## AlLa2LuO6 (R-3)
r2SCAN meta-GGA results
calculated band gap: 4.67 eV

## LaPtSb (F-43m), constrained to the LaNiSb lattice
HSEsol results
calculated band gap: 1.07 eV

## SeTeZr (P-3m1)
rMS-RPBEl results
calculated band gap: 0.00 eV

## Cd2HgMgTe4 (Pm)
r2SCAN meta-GGA results
calculated band gap: 0.90 eV

## RhP3O9 (Cc)
HSE06 hybrid DFT results
calculated band gap: 4.11 eV

## F6Hg3Re (C2/m)
r2SCAN+rVV10 results
calculated band gap: 0.00 eV

## AcBi8O48Sc7Sr16 (P-1)
r2SCAN meta-GGA results
calculated band gap: 2.27 eV

## B12Yb (Fm-3m)
r2SCAN meta-GGA results
calculated band gap: 0.00 eV
experiment: band gap 0.01 eV (cubic UB12-type, high-resolution photoemission spectroscopy)

## Ag2Al2Te3Se (C2)
DD-r2SCANH with spin-orbit coupling results
calculated band gap: 2.25 eV

## Ga4LaRhSi2 (P4/mmm), constrained to the LaRhAl4Si2 lattice
HSE06 hybrid DFT results
calculated band gap: 0.00 eV

## cotunnite-type PbBr2 (Pnma)
DD-RSH-CAM results
calculated band gap: 4.58 eV
experiment: optical gap 3.97 eV (8 K, polarized reflectance)

## AlB4N5 (I-4), +1.5% uniaxial strain along [001]
TPSS results
calculated band gap: 3.85 eV

## GeSSc2 (I-42d)
HSE06 hybrid DFT results
calculated band gap: 0.77 eV

## Cu3P (Pm-3m)
HISS results
calculated band gap: 1.60 eV

## C6H9AlF3NO (P21/c)
RS-DDH results
calculated band gap: 6.70 eV

## Cs3F6Hg (P21/c)
r2SCAN meta-GGA results
calculated band gap: 0.37 eV